Calculations on zirconium dodecaboride in Fm-3m, #225 with r²SCAN yield a highest phonon energy of 140 meV.

Calculations on MoO(PO4) in Cc with r2SCAN+U yield a formation energy of -2.25 eV per atom.

With r²SCAN, we obtain for the (100) surface of Sr3MgAu3 in C2/m a surface energy of 0.61 J/m².

Calculations on Ca2PdPtSn4(100) in Amm2, #38 (terminated by a half-occupied layer of Sn, with CaPd beneath) with r²SCAN yield a work function of 3.90 eV.

With r²SCAN, we obtain for BaYCuO3 in Cmcm (remark: elastically unstable) an elastic constant (C44) of -6.8 GPa, an elastic constant (C55) of 39.7 GPa and an elastic constant (C66) of 24.2 GPa.

Calculations on ZrRhAs(10-10) in P-62m, #189 (17.2-Å-thick slab) with r²SCAN (remark: doubtful: the cell's symmetry or starting geometry may have kept it from a lower structure) yield a surface energy of 1.99 J/m².

With r²SCAN, we obtain for orthorhombic bismuth tantalate(101) (Bi-terminated, with O beneath) a surface energy of 0.91 J/m².

With HSE06, we obtain for monazite lanthanum phosphate a calculated least direct gap of 7.61 eV. Experimentally, it has an optical gap of 8.0 eV (host exciton creation energy near 10 K).

Calculations on I-42d CuGaS2(110) on R3m GeTe(11-20) with r2SCAN+rVV10 with HSE06 band edges yield a conduction offset (film less substrate) of 0.63 eV.

With r²SCAN, we obtain for SrPdIrO6 in P-31c, #163 a volume of 13.9 Å³ per atom.

Calculations on Ti3Mo in Fm-3m, #225 with r2SCAN + spin-orbit coupling yield an orbital moments (spins along a, Mo) of -0.006 μB.

Calculations on Pd4Cu2AgH3 in I4mm, #107 with r2SCAN+rVV10 yield a magnetic moment of 0.00 μB per atom.

Calculations on SrSn2Cl6·5H2O in C2/c, #15 with r2SCAN+rVV10 yield a rms displacement at 298 K (O, a) of 0.150 Å, a rms displacement at 298 K (O, b) of 0.150 Å, a rms displacement at 298 K (O, c) of 0.165 Å, a rms displacement at 298 K (H, a) of 0.213 Å, a rms displacement at 298 K (H, b) of 0.224 Å and a rms displacement at 298 K (H, c) of 0.234 Å.

With HSE06, we obtain for AgHgInTe3 in Cm, #8 (Cm-type order, 57% pairs of dissimilar atoms) (remark: doubtful: it includes the strain energy of another functional's geometry) an energy relative to the Cm order with 71% unlike pairs of 15.25 meV/atom.

Calculations on TaVCo2 in P4/mmm, #123 with r²SCAN yield an elastic constant (C11) of 309 GPa, an elastic constant (C12) of 148 GPa, an elastic constant (C13) of 161 GPa, an elastic constant (C33) of 320 GPa, an elastic constant (C44) of 107 GPa and an elastic constant (C66) of 110 GPa.

Calculations on conduction electrons in CaSb2O4 in C2/m, #12 with HSE06 + spin-orbit coupling yield a highest power factor over relaxation time (300 K) of 9.7 ×10¹⁰ W/(m K² s), a highest power factor over relaxation time (600 K) of 21 ×10¹⁰ W/(m K² s) and a highest power factor over relaxation time (900 K) of 39 ×10¹⁰ W/(m K² s).

Calculations on Co2RuInN in P4/mmm with r2SCAN + spin-orbit coupling yield a magnetic anisotropy constant of -2.35 MJ/m³ and a magnetic anisotropy energy of -0.44 meV per magnetic atom.

Calculations on Ca4AuSnN2 in Amm2 with r²SCAN yield a formation energy of -0.88 eV per atom.

With r²SCAN, we obtain for TbNiC2 in Amm2, #38 a phonon energy below which half of the resistivity at 77 K lies of 9.5 meV.

Calculations on Ti4MoSi3 in Cmmm (at 6 GPa) with rMS-RPBEl yield a density of states within about 0.2 eV of the Fermi level of 0.815 states/eV per atom.

Calculations on Rb3LiCu2Br8 in C2/m with r2SCAN+U+rVV10 yield an energy above hull of 61 meV/atom and a density of 3.89 g/cm³.

Calculations on Sc3HfC2S2 in P3m1, #156 with r²SCAN (remark: metallic, and in good metals electrons carry most of the heat) yield a bulk over shear modulus of 1.35, a longitudinal sound speed of 7.24 km/s, a transverse sound speed of 4.42 km/s, a mean sound speed of 4.88 km/s, a Debye temperature of 587 K and a minimum lattice thermal conductivity of 1.5 W/(m K).

Calculations on SrBi4Cu3O12 in Im-3, #204 with r2SCAN+U yield a sizes of spin moments (with spin-orbit coupling, Cu) of 0.61 μB.

With r2SCAN+rVV10, we obtain for Ba3Sb(20-1) in C2/m, #12 a surface energy of 0.48 J/m².